Calculated properties

Task: estimate the evGW0 from PBE result for scheelite-type lead tungsten oxide (#88).
Answer: least direct gap by evGW0 5.21 eV
Experiment gives PbWO4 (I41/a) a band gap of 3.9 eV (scheelite).

Task: estimate the evGW0 from r2SCAN result for Zn2Sr2As3 (#12).
Answer: least direct gap by evGW0 0.95 eV

Task: estimate the evGW0 from PBE result for InNa4Br5 (#139).
Answer: least direct gap by evGW0 2.60 eV

Task: estimate the evGW0 from PBE result for alpha-tellurium(IV) oxide (#92).
Answer: least direct gap by evGW0 4.58 eV
In experiments on it, the smallest direct gap is 3.79 eV (alpha-TeO2 (paratellurite), powder, diffuse reflectance spectroscopy).